Computed values

cobalt diselenide (CoSe2) in C2/m / r²SCAN (remark: metallic, and in good metals electrons carry most of the heat) / bulk/shear modulus ratio 1.56 / longitudinal wave speed c_L 5.10 km/s / transverse sound velocity 3.00 km/s / Debye-averaged speed of sound 3.33 km/s / θ_D 384 K / κ_L,min 0.93 W/mK; vs lab value: CoSe2 (Pa-3): Debye temperature = 345 K (calorimetric, low-temperature specific heat)
TiHfCa2N4 in P2/m / r²SCAN / conduction-band density-of-states effective mass 0.62 m_e / effective density of states at the conduction band edge at 300 K 1.2e+19 cm⁻³ / energy of the next conduction band above the lowest one 0.00 eV / hole effective mass m_h* 0.45 m_e / hole DOS mass m_dh 0.64 m_e / N_V (300 K) 1.3e+19 cm⁻³
Ir2FeW in Pmmm / r²SCAN / first-neighbor distance r(Ir–Ir) 2.66 Å / distance between the nearest iron and iridium atoms 2.68 Å / distance between the nearest tungsten and iridium atoms 2.72 Å
ZnCuAgGeTe4 in I-4 / BEEF-vdW (remark: doubtful: it includes the strain energy of another functional's geometry) / heat of formation -0.2 eV per atom
SnScKF6 in P3 / r²SCAN / electric field gradient V_zz at K -0.27 ×10²¹ V/m² / electric field gradient asymmetry η at the potassium nucleus 0.00 / magnitude of e²qQ/h at the K site 0.396 MHz / max. NQR freq. (K) 0.198 MHz / electric field gradient V_zz at Sc 4.03 ×10²¹ V/m² / electric field gradient asymmetry η at the scandium nucleus 0.00
Tl3CdLi8 in Cm / r²SCAN / R at λ = 450 nm 44 % / R at λ = 550 nm 53 % / R at λ = 633 nm 64 % / R at λ = 650 nm 65 %
TiIn2F6 in C2/m / GGA-PBEsol / m_h* (harmonic average over directions) 0.665 m_e / 50th-percentile optical transition energy 4.798 eV
FeSrF6 in P-1 / r²SCAN+U / volume 13 Å3/atom
Ni2HfB2 (110) surface in I4/mmm, ISPIN = 1 / r²SCAN / surface energy 2.9 J/m²
La2Hf2O7 (110) on CrSi2 (10-10) / r²SCAN+rVV10 / d_min (film–substrate) 1.70 Å
SnGeSe2 in Pm / r²SCAN+rVV10 / total magnetic moment per atom 0.0 μB per atom
Pd2Sr2Ge3 in Cmcm / r²SCAN / average interband contribution to Im(ε) in the 800–2500 nm range 22